| Compound | Symmetry | System | Theory | Result | lab value |
|---|---|---|---|---|---|
| LaRu3B2 | P6/mmm | - | PBEsol+DMFT | γel 9.486 mJ/(mol K²) | - |
| Cu3InS6 | Cmmm | - | PBEsol+DMFT | γel 12.88 mJ/(mol K²) | - |
| BaIr2GaGe | I4mm | - | r2SCAN meta-GGA | E_above_hull 25 meV per atom; atomization energy per atom 5.25 eV per atom; N(EF) 0.35 per eV per atom; unenhanced Sommerfeld coefficient γ 4.10 mJ/(mol K²); density ρ 10.59 g/cc; formation energy E_f calculated with spin–orbit coupling (SOC) -0.627 eV per atom | - |
| CuMg2InTe4 | I-42m | element: Cu | r²SCAN+rVV10, harmonic, at constant volume | harmonic vibrational heat capacity at 298 K calculated with r2SCAN 190.4 J/(mol K) | - |
| NbPdGa | Fmm2 | - | PBEsol+DMFT | γel 2.958 mJ/(mol K²) | - |
| W2Cu3Ga8 | I-43d | - | r2SCAN meta-GGA | E_above_hull 0.0 meV per atom; atomization energy per atom 3.99 eV per atom; N(EF) 0.23 per eV per atom; unenhanced Sommerfeld coefficient γ 7.2 mJ/(mol K²); density ρ 8.76 g/cc; formation energy E_f calculated with spin–orbit coupling (SOC) -0.106 eV per atom | - |
| Sr4Au3Ge | Pmm2 | - | r2SCAN meta-GGA | E_above_hull 52 meV per atom; atomization energy per atom 3.41 eV per atom; N(EF) 0.71 per eV per atom; unenhanced Sommerfeld coefficient γ 13.36 mJ/(mol K²); density ρ 7.14 g/cc; formation energy E_f calculated with spin–orbit coupling (SOC) -0.744 eV per atom | - |
| NiAu2AgIn2 | R3m | - | PBEsol+DMFT | γel 11.412 mJ/(mol K²) | - |
| BaSrMgZn | F-43m | - | r2SCAN meta-GGA | E_above_hull 87 meV per atom; atomization energy per atom 1.81 eV per atom; N(EF) 0.80 per eV per atom; unenhanced Sommerfeld coefficient γ 7.56 mJ/(mol K²); density ρ 3.68 g/cc | - |
| hafnium orthosilicate (HfSiO4) | I4_1/amd | - | r2SCAN meta-GGA | equilibrium volume at 300 K 10.85 Å^3/atom; density at 300 K 6.90 g/cc; static bulk modulus B0 235 GPa; bulk modulus at 0 K 230 GPa; bulk modulus at 300 K 229 GPa; constant-pressure heat capacity at 300 K 100.2 J/(mol K) | volume = 10.73 Å³/atom (diffraction), density = 6.97 g/cm³ (zircon type (hafnon), synthetic) |
| LiThPt | P4/nmm | - | r2SCAN meta-GGA | E_above_hull 0.0 meV per atom; atomization energy per atom 5.31 eV per atom; N(EF) 0.39 per eV per atom; unenhanced Sommerfeld coefficient γ 2.76 mJ/(mol K²); density ρ 10.95 g/cc; formation energy E_f calculated with spin–orbit coupling (SOC) -0.901 eV per atom | - |
| V2Se3 | P21/m | - | PBEsol+DMFT | γel 16.170 mJ/(mol K²) | - |